We ran r²SCAN on Mg11Ni4In9 [No. 65] and found that its Ni–In nearest-neighbor distance is 2.58 Å, its Mg–Ni nearest-neighbor distance is 2.68 Å and its Mg–In nearest-neighbor distance is 2.93 Å.
We ran r2SCAN+rVV10 on the S_{Ga}^× defect (site 7 of 8) in ordered GaTe0.125Se0.625S0.25 [No. 156] (48-atom supercell, elemental reference states) (remark: doubtful: it includes the strain energy of another functional's geometry) and found that its formation enthalpy is 2.6 eV.
We ran PET-OMAD-S (machine-learned potential) on SrIn5 [F-43m] and found that its longitudinal sound speed in the polycrystalline material is 2.761 km s⁻¹, its speed of sound (shear waves, polycrystal) is 1.151 km s⁻¹ and its Debye temperature derived from elastic moduli is 128.4 K.
When Bi3Ni2TaO9 [No. 158] is calculated with r2SCAN+U, the volume per atom is 13 Å³ per atom.
We ran r2SCAN+U+rVV10 on RbTlMnCl4 [No. 11] and found that its energy above the convex hull is 59 meV atom⁻¹, its theoretical density is 3.90 g/cc and its SOC-corrected formation energy is -1.626 eV atom⁻¹.
We ran r2SCAN+rVV10 with HSE06 band edges on N on S's site in Rb2Pt3S4 [Fmmm] and found that its no. of unpaired e⁻ (charge +1) is 0.00, its no. of unpaired e⁻ (charge 0) is 1 and its no. of unpaired e⁻ (charge -1) is 0.00.
When LaPtAl2Ge [I4mm] is calculated with r²SCAN, the bare Drude plasma energy is 3.81 eV, the smallest principal value of unscreened ħω_p is 3.53 eV, the lowest plasmon energy ħω_pl is 14.64 eV, the solar energy absorption of an opaque layer is 45 %, the luminous transmittance T_lum for a 10 nm thin film is 21 % and the hyperbolic spectral bandwidth Δ(ħω) is 0.00 eV.
When Mg2Pd3Ga2 [No. 12] is calculated with r²SCAN, the mean atoms-in-molecules (AIM) basin volume for Mg is 5.7 Å^3, the mean atoms-in-molecules (AIM) basin volume for Pd is 23.3 Å^3 and the mean atoms-in-molecules (AIM) basin volume for Ga is 16.7 Å^3.
We ran r2SCAN with HSE06 band edges on Ti5Sn3 on a GaN(000-1) substrate (remark: this method failed its lab check) and found that its Schottky barrier height for electrons is 0.75 eV and its Schottky barrier height for holes is 2.41 eV.
When Cu2VO3(PO4) [Cm] is calculated with r2SCAN shifted to the HSE06 gap, the refractive index in the long-wavelength limit is 1.97, the high-frequency dielectric constant is 3.90, the refractive index n (λ = 589 nm) is 2.04, the static electronic birefringence is 0.256, the birefringence Δn at 589 nm is 0.296 and the Abbe's number is 19.
We ran r2SCAN+rVV10 on orthorhombic YGe(001) on β-BaB2O4(11-20) and found that its closest atomic contact across the interface is 2.22 Å and its potential step due to the interface dipole is 1.73 eV.
We ran r²SCAN on PdPtAuZn [No. 99] and found that its main component V_zz of the EFG tensor at Pd is 2.13 ×10²¹ V/m², its electric field gradient asymmetry η at the palladium nucleus is 0.00, its unsigned quadrupole coupling constant (QCC) of Pd is 34.0 MHz, its highest Pd NQR frequency is 10.2 MHz, its main component V_zz of the EFG tensor at Zn is -0.91 ×10²¹ V/m² and its electric field gradient asymmetry η at the zinc nucleus is 0.00.
We ran GGA-PBEsol on Sr2Ta2O7 (strontium pyrotantalate) [No. 12] and found that its volume per atom is 18 Å³ per atom. In the lab, Sr2Ta2O7 (Cmc21) shows a volume of 13.84 Å³/atom (diffraction).
We ran r²SCAN on YAg2Zn3 [No. 191] and found that its resistivity–mean free path product along the worst axis is 13.9 ×10⁻¹⁶ Ω m².
We ran r²SCAN on KGdP2O7·2H2O [No. 14] and found that its number of 1s electrons per hydrogen atom in filled states is 0.4, its hydrogen 1s band centre (filled states only, valence band top at zero) is -6.70 eV, its number of 3p electrons per phosphorus atom in filled states is 1.1, its phosphorus 3p band centre (filled states only, valence band top at zero) is -4.86 eV, its number of 2p electrons per oxygen atom in filled states is 5.0 and its oxygen 2p band centre (filled states only, valence band top at zero) is -2.72 eV.
We ran r²SCAN on Ba3MgSb2O9 [No. 164] and found that its Ba RMS displacement per axis at 0 K is 0.034 Å, its Mg RMS displacement per axis at 0 K is 0.051 Å, its Sb RMS displacement per axis at 0 K is 0.028 Å and its O RMS displacement per axis at 0 K is 0.058 Å.
When ZnAlSbTe [No. 160] (+2% uniaxial strain parallel to [1-100]) is calculated with GGA-PBEsol, the minimum optical phonon frequency ω_min at the Γ point (imaginary modes negative) is 43.34 1/cm.
When TiNbCu4Al2 [No. 123] (superlattice, 1/1 stacking) is calculated with r²SCAN, the theoretical E_gap is 0.0 eV.
We ran r2SCAN+rVV10 with HSE06 band edges on the monolayer SnS2/Cd(10-10) interface (remark: this method failed a lab check: a barrier's change between two contacts, against spectra) and found that its Schottky barrier height for electrons is 0.142 eV and its Schottky barrier height for holes is 2.322 eV.
When BaInTeO6 [No. 149] is calculated with r²SCAN, the volume per atom is 16 Å³ per atom.
When the CdSnAsP (010) surface [No. 9] is calculated with r²SCAN, the surface energy is 0.6 J m-2.
When BiP5 [No. 11] is calculated with r²SCAN, the volume per atom is 22 Å³ per atom.
When MgMnB2O5 [P-1] is calculated with r2SCAN+U, the mass-specific isochoric heat capacity at 298 K is 0.776 J g⁻¹ K⁻¹.
We ran r²SCAN on iron-phosphorus-carbon metallic glass (77 at.% Fe, 16 at.% P and 7 at.% C) (remark: a learned potential made the glass) and found that its constant-volume specific heat (harmonic approximation, 500 K) is 0.488 J g⁻¹ K⁻¹ and its constant-volume specific heat (harmonic approximation, 600 K) is 0.495 J g⁻¹ K⁻¹.